Simulation summary

PdSe5 (space group P-1); r2SCAN+rVV10; volume: 24.6 Å³/atom
W<sub>7</sub>Co<sub>6</sub> (space group R-3m); GGA-PBE; volume: 13.3 Å³/atom
MgAuIn (space group F-43m); r²SCAN; volume: 22.4 Å³/atom
Cu<sub>8</sub>P<sub>4</sub>H (space group P4mm), spin-restricted; r²SCAN; volume: 12.9 Å³/atom
TaCoNiAl (space group P4mm); r²SCAN; volume: 12.7 Å³/atom
K<sub>2</sub>Mn<sub>3</sub>O<sub>4</sub> (space group Fddd); r²SCAN; volume: 14.5 Å³/atom
CaZn<sub>2</sub>P<sub>2</sub> (space group P-3m1); PET-OMat-S (machine-learned potential); volume: 19.4 Å³/atom; vs measured: volume = 19.31 Å³/atom (diffraction)
Ca<sub>2</sub>Mn<sub>5</sub>O<sub>8</sub> (space group I4/mmm); r2SCAN+U; volume: 12.1 Å³/atom
Zr<sub>3</sub>Ni<sub>3</sub>Sb<sub>4</sub> (space group I-43d); GGA-PBE; volume: 19.1 Å³/atom; vs measured: volume = 18.60 Å³/atom (295 K, diffraction)
LiNiZr<sub>2</sub>F<sub>11</sub> (space group C2/m); PBE+U; volume: 13.8 Å³/atom
Ir<sub>2</sub>SbAsTe<sub>2</sub> (space group P2<sub>1</sub>); r²SCAN; volume: 21.2 Å³/atom
α-magnesium hydride; GGA-PBE; volume: 10.2 Å³/atom; vs measured: volume = 10.27 Å³/atom (diffraction)